{"compound": "Ag3 O8 P2", "space_group": "P2₁/c, #14", "method": "r2SCAN", "avg. Bader charge (Ag) [e]": 1.12, "avg. Bader charge (P) [e]": 3.84, "avg. Bader charge (O) [e]": -1.38}
{"compound": "La12Ru2Pt5", "space_group": "C2/m", "system": "99Ru Mössbauer spectrum", "method": "r2SCAN", "Ru isomer shift δ (vs. Ru metal) [mm/s]": 0.31, "ruthenium nuclear quadrupole coupling e²Qq [mm/s]": -0.59, "electric field gradient Vzz at Ru [×10²¹ V/m²]": -7.66, "EFG asymmetry (Ru)": 0.70}
{"compound": "Sr4BiAsO", "space_group": "I4mm", "system": "electrons", "method": "r2SCAN+SOC", "Seebeck coefficient α for a doping density of 1e+18/cm³ at 600 K [μV/K]": -450, "Seebeck coefficient α for a doping density of 1e+19/cm³ at 600 K [μV/K]": -258, "Seebeck coefficient α for a doping density of 1e+20/cm³ at 600 K [μV/K]": -107}
{"compound": "NH4VP2O7", "space_group": "P21/c", "method": "r2SCAN+U", "C46 [GPa]": 0.2}
{"compound": "CuPt-ordered In₀.₅Ga₀.₅P", "space_group": "R3m, #160", "system": "P vacancy (V_P), Wyckoff position 3a (0, 0, 0.62)", "method": "DD-RSH-CAM", "(0/+) CTL above the VBM [eV]": 0.99, "(0/+) CTL below the CBM [eV]": 0.57, "(-/0) CTL above the VBM [eV]": 1.09, "(-/0) CTL below the CBM [eV]": 0.48}
{"compound": "Ag1 Ba2 Co3 F12", "space_group": "C2/m, #12", "method": "HSE06", "largest sphere-integrated Co moment magnitude [μ_B]": 3.13, "largest sphere-integrated F moment magnitude [μ_B]": 0.15}
{"compound": "Ga3Pu(BO3)4", "space_group": "C2", "method": "r2SCAN", "net magnetic moment μ [Bohr magnetons per atom]": 0.2}
{"compound": "Ag1 Se1 Te2", "space_group": "I4/mmm, #139", "method": "r2SCAN+rVV10", "DOS at the Fermi level [per eV per atom]": 0.49}
{"compound": "film of rhombohedral Y₂C(0001) on orthorhombic SiSe₂(010)", "method": "r2SCAN+rVV10", "remark": "this method failed a lab check: work of separation", "work of separation W_sep [J m⁻²]": 2.41}
{"compound": "Ir2As2TeSe", "space_group": "P21", "method": "vdW-DF2", "volume [Å^3/atom]": 21}
{"compound": "Co1 In1 Sn1", "space_group": "Fddd, #70", "method": "r2SCAN", "product of resistivity and electron mean free path along the least favourable axis [×10⁻¹⁶ Ω m²]": 20.7}
{"compound": "Se1 Zn1", "space_group": "R3m, #160", "experiment": "Se1 Zn1 (F-43m): volume = 22.55 Å³/atom (diffraction)", "method": "r2SCAN", "volume [Å^3/atom]": 23}
{"compound": "C11H15ClN4", "space_group": "P21", "method": "r2SCAN+rVV10", "conduction-band density-of-states effective mass [m_0]": 8.4, "effective density of states at the conduction band edge at 300 K [cm⁻³]": 6.1e+20, "energy separation between the two lowest conduction bands [eV]": 0.00, "hole effective mass mp* [m_0]": 18, "hole DOS mass mdh [m_0]": 12, "Nv at 300 K [cm⁻³]": 1e+21}
{"compound": "ordered GeS₀.₂₅Se₀.₇₅", "space_group": "Cmmm, #65", "method": "PET-OMat-S (machine-learned potential)", "lowest zone-centre optic mode frequency (negative when imaginary) [cm⁻¹]": -119.8}
{"compound": "Ca4 S5 Sc1", "space_group": "I4/mmm, #139", "method": "r2SCAN", "calculated band gap [eV]": 0.0}
{"compound": "C₇H₁₇EuO₁₁", "space_group": "P1̄, #2", "method": "r2SCAN+rVV10", "net magnetic moment μ [Bohr magnetons per atom]": 0.2}